DFT results

MoRu3Al2 (space group P4/mmm) by AM05 -> computed energy gap 0.0 eV
GdPd2In (space group Fm-3m) by r2SCAN -> C11 146 GPa, C12 92.1 GPa, C44 27.2 GPa
monoclinic CuF2 by revPBE -> lattice constant a 3.672 Å, b-axis lattice constant 4.662 Å, unit cell dimension c 5.389 Å, β angle 117.84 deg; vs experiment: a = 3.302, b = 4.56, c = 5.352 Å (295 K, powder X-ray diffraction, on the paper's own axes)
Sn2Co2BaO7 (space group C2/m, No. 12) by r2SCAN+U -> mean Ba on-site force constant 99 N/m, mean Co on-site force constant 171 N/m, mean Sn on-site force constant 409 N/m, mean O on-site force constant 178 N/m